{"compound": "MnSbSe2I", "space_group": "C2/m", "method": "GGA-PBEsol", "largest spin moment on one atom [μB]": 4.248}
{"compound": "TaGdO4", "space_group": "P2/c", "method": "HSE", "largest spin moment on one atom [μB]": 6.843}
{"compound": "Mn2MgF10", "space_group": "C2", "method": "PBE+U", "largest spin moment on one atom [μB]": 2.910}
{"compound": "MnRb2Te2", "space_group": "Ibam", "system": "-2.25% biaxial (001) strain at constant perpendicular cell length", "method": "PBEsol+U", "largest spin moment on one atom [μB]": 4.491}
{"compound": "Al2MnO4 spinel", "space_group": "Fd-3m", "measured": "ordered moment = 3.58 μB (spinel, for Mn, 4.2 K, tetrahedral site, inversion 0.042, not corrected for inversion, neutron diffraction)", "method": "GGA-PBEsol", "largest spin moment on one atom [μB]": 4.327}
{"compound": "V3Ca2Na2O10", "space_group": "I4/mmm", "method": "PBE+U", "largest spin moment on one atom [μB]": 0.440}
{"compound": "NiHfGe", "space_group": "F-43m", "system": "with the lattice vectors of HfNiSn", "method": "SCAN", "largest spin moment on one atom [μB]": 0.000}
{"compound": "rhodochrosite (MnCO3)", "measured": "ordered moment = 5 μB (calcite, for Mn)", "method": "r²SCAN", "remark": "not the ground state", "largest spin moment on one atom [μB]": 4.576}
{"compound": "TiBr2", "space_group": "Fm-3m", "method": "r²SCAN", "largest spin moment on one atom [μB]": 1.484}
{"compound": "perovskite KVF3", "space_group": "Pm-3m", "method": "PBEsol+U", "remark": "not the ground state", "largest spin moment on one atom [μB]": 2.709}
{"compound": "HgMnRb2F6", "space_group": "Fm-3m", "method": "GGA-PBE", "largest spin moment on one atom [μB]": 2.817}
{"compound": "Bi2MnTe4", "system": "free-standing 2D crystal, bilayer, 0° twist, Te atop Te", "method": "LDA", "largest spin moment on one atom [μB]": 4.007}
{"compound": "NiK2O2", "space_group": "I4/mmm", "method": "HSE", "largest spin moment on one atom [μB]": 1.409}
{"compound": "shandite Sn2Co3S2", "measured": "ordered moment = 0.3 μB (rhombohedral shandite, for Co, earlier transport measurements as cited)", "method": "mBJ", "largest spin moment on one atom [μB]": 1.122}
{"compound": "CoLi2Na3F8", "space_group": "R-3m", "method": "r²SCAN", "largest spin moment on one atom [μB]": 3.220}
{"compound": "NiCdLiF6", "space_group": "P-31c", "method": "r²SCAN", "largest spin moment on one atom [μB]": 2.210}
{"compound": "Ce2TeI2", "system": "free-standing 2D crystal", "method": "PBEsol+D3", "largest spin moment on one atom [μB]": 0.895}
{"compound": "FeCaSi2O6", "space_group": "C2/c", "system": "biaxially strained by +2% in the (100) plane", "method": "RPBE", "largest spin moment on one atom [μB]": 3.591}
{"compound": "alpha-FeBiO3", "measured": "ordered moment = 3.8 μB (for Fe, approximate)", "method": "AM05", "largest spin moment on one atom [μB]": 3.397}
{"compound": "PtIrCs4F12", "space_group": "P-3m1", "method": "PW91", "largest spin moment on one atom [μB]": 0.665}
{"compound": "corundum V2O3", "measured": "ordered moment = 1.2 μB (for V)", "method": "GGA-PBEsol", "largest spin moment on one atom [μB]": 1.018}
{"compound": "ScGdO3", "space_group": "P-3m1", "system": "superlattice period 4 + 4", "method": "B3LYP+D3(BJ)-ATM", "largest spin moment on one atom [μB]": 6.809}
{"compound": "H2MnO2", "system": "free-standing 2D crystal, isotropic in-plane strain of +1%", "method": "HSE", "largest spin moment on one atom [μB]": 4.607}
{"compound": "Cr2Y2BaO7", "space_group": "C2/m", "method": "r²SCAN", "largest spin moment on one atom [μB]": 2.790}